DFT results

Within r2SCAN, orthorhombic MnP (space group Pnma) is found to have a largest on-site spin moment (sphere-integrated) of 2.25 μB and a total energy of the lowest non-AM ordering minus that of the lowest AM ordering of -111 meV per magnetic atom. As measured, it has an ordered moment of 1.29 μB (for Mn, roughly, in the ferromagnetic phase).

Within r2SCAN, spinel CuRh2S4 is found to have a principal component of the electric field gradient at the copper site of 0.00 ×10²¹ V/m², a principal component of the electric field gradient at the rhodium site of -4.79 ×10²¹ V/m², an electric field gradient asymmetry η at the rhodium nucleus of 0.00, a principal component of the electric field gradient at the sulfur site of -0.65 ×10²¹ V/m², an electric field gradient asymmetry η at the sulfur nucleus of 0.00 and a S NQCC (absolute value) of 1.09 MHz.

ScMnCu4In2 (space group P4/mmm) was studied in r2SCAN with spin–orbit coupling, where its MAE density equals -0.10 MJ/m³, its magnetic anisotropy ΔE equals -0.077 meV per magnetic atom and its net spin magnetization equals 0.38 T.

V7Al (space group R-3m) was studied in r2SCAN, where its density of states at the Fermi level equals 1.19 per eV per atom.

CsRb2NpBr6 (space group P21/c) was studied in r2SCAN+U, where its V/N equals 42.7 Å^3/atom.

BiInS2 (space group R3m) was studied in PET-OMat-S (machine-learned potential), where its min. optical phonon freq. at Γ (imag. as negative) equals 43.36 cm⁻¹.

Within r2SCAN+rVV10, HfS3 (space group P21/m) is found to have a magnetic moment of 0.00 Bohr magnetons per atom.

Ge5S2Se4Te4 (space group P3m1) was studied in rev-vdW-DF2, where its V/N equals 23.9 Å^3/atom.

Within a dielectric-dependent hybrid with spin–orbit coupling, the KNbO3–LaScO3 heterointerface on SrZr0.5Sn0.5O3(001) is found to have a valence band offset ΔE_v (positive if lower in the second layer) of 0.347 eV, a calculated energy gap of the first layer of 2.738 eV and a calculated energy gap of the second layer of 6.143 eV.

ScHfCo2 (space group Fm-3m) was studied in r2SCAN, where its elastic stiffness C11 equals 249 GPa, its elastic stiffness C12 equals 73.9 GPa and its elastic stiffness C44 equals 76.2 GPa.

MgRhGa2 (space group Cmcm) was studied in r2SCAN, where its perceptual lightness L* equals 75, its a* value equals 1, its colour coordinate b* equals -2 and its chroma C* equals 2.

CuGaSiSe4 (space group I-4) was studied in AFQMC on cohesion (against r2SCAN+rVV10), where its AFQMC correction to the cohesive energy equals -0.10 eV atom⁻¹.

Within r2SCAN, HfNbInAl (space group P4mm) is found to have a density of electronic states g(E) within roughly 0.2 eV on either side of the Fermi level of 0.423 states/eV per atom, an average v_F of 4.463 10⁵ m/s, a direction-averaged Drude plasma frequency of 4.050 eV, an unscreened plasma energy in the basal plane of 4.348 eV, an orientationally averaged ρλ figure of merit of 17.26 10⁻¹⁶ Ω m² and a (ρλ)_ab of 14.43 10⁻¹⁶ Ω m².

NaBaHgAs (space group F-43m) was studied in HSE06, where its calculated minimum direct energy gap equals 1.35 eV, its calculated energy gap including spin-orbit interaction equals 1.05 eV and its calculated spin-orbit-corrected direct band-gap energy equals 1.21 eV.

Within r2SCAN with HSE06 band edges, a v_S center in Cu2MgSiSeS3 (space group Cm) (at (0.89, 0, 0.73), Wyckoff 2a) (remark: further charges may be stable) is found to have a charge-state transition level (0/+2) referenced to the VBM of 0.58 eV, a charge-state transition level (0/+2) under the CBM of 2.11 eV, a charge-state transition level (−2/0) referenced to the VBM of 2.23 eV and a charge-state transition level (−2/0) under the CBM of 0.45 eV.

Within r2SCAN+rVV10, R-3m MgCN2(11-20) on Pnma GeSe(100) is found to have a work of interfacial separation of 0.35 J/m^2, a shortest interfacial contact distance of 2.67 Å and an interface dipole Δ of -0.11 eV.

Within r2SCAN+rVV10, the (0001) surface of W3MoS8 (space group P-6m2) (ending in S over Mo, from the bulk band edges) is found to have a surface electron affinity χ of 4.40 eV.

Within r2SCAN, Ca2RuZn6 (space group P-3m1) is found to have a first-neighbor distance r(Ru–Zn) of 2.56 Å and a first-neighbor distance r(Ca–Zn) of 3.04 Å.

Within HSE06, the (011) face of LiMnPO4 (space group Cmcm) (terminated by Li over 4 O, P and 2 Mn, from the bulk band edges) is found to have a VBM depth below vacuum of 5.93 eV.

Within r2SCAN+rVV10, C16H14N2O4 (space group P-1) is found to have an elastic stiffness C24 of -22.7 GPa, an elastic stiffness C25 of 18.5 GPa, an elastic stiffness C26 of -32.7 GPa, an elastic stiffness C34 of -4.6 GPa, an elastic stiffness C35 of 2.2 GPa and an elastic stiffness C36 of -7.1 GPa.

Within HSE06, C7H5NO5Sr (space group P-1) is found to have a calculated energy band gap of 4.27 eV.

Hf2Al (space group P63/mmc) (on the lattice of Nb2Al) was studied in TPSS, where its calculated energy band gap equals 0.00 eV.

CaBiO2I (space group Cmcm) was studied in r2SCAN, where its bulk modulus equals 45 GPa.

MgZr2N3 (space group Pnma) was studied in r2SCAN, where its first-neighbor distance r(Zr–N) equals 2.23 Å and its first-neighbor distance r(Mg–N) equals 2.24 Å.

Bi2Si3O9 (space group P63/m) (under biaxial strain of -0.75% in the (10-10) plane) was studied in PBEsol, where its directional harmonic mean hole mass ⟨1/m_h*⟩⁻¹ equals 1.829 m0, its E(ε) − E(0) equals 0.881 meV/atom and its direction-averaged in-plane stress σ_ip (positive for tension) equals -1.015 GPa.

MgZrRhTl (space group F-43m) was studied in r2SCAN, where its density equals 9.61 g/cm^3, its decomposition energy ΔE_d (compound minus competing phases) equals 158 meV/atom and its cohesive energy E_c equals 4.06 eV atom⁻¹.

Mn2VO5 (space group Pnma) was studied in HSE06 (remark: the magnetic order is undecided), where its magnetic moment equals 0.12 Bohr magnetons per atom.

YZrSn (space group P4/nmm) was studied in r2SCAN, where its G-modulus equals 39 GPa and its Young modulus equals 99 GPa.

Within r2SCAN, LiPd2O4 (space group Imma) is found to have an E_above_hull of 37 meV/atom, a cohesive energy E_c of 3.90 eV atom⁻¹ and a density of 5.90 g/cm^3.

Sr2Cu2NpS5 (space group C2/m) was studied in r2SCAN, where its E_above_hull equals 0.0 meV/atom, its cohesive energy E_c equals 4.74 eV atom⁻¹, its density equals 5.35 g/cm^3 and its formation energy E_f calculated with spin–orbit coupling (SOC) equals -1.683 eV atom⁻¹.

Within r2SCAN+rVV10, KAgBr4 (space group C2/c) is found to have a m_h* (∥ b) of 1.5 m0, a hole effective mass at 4 degrees from the direction perpendicular to the ab plane of 2.3 m0 and a m_h at 4° to [100] of 10 m0.

AgTe2 (space group Pa-3) was studied in r2SCAN+rVV10, where its magnetic moment equals 0.00 Bohr magnetons per atom.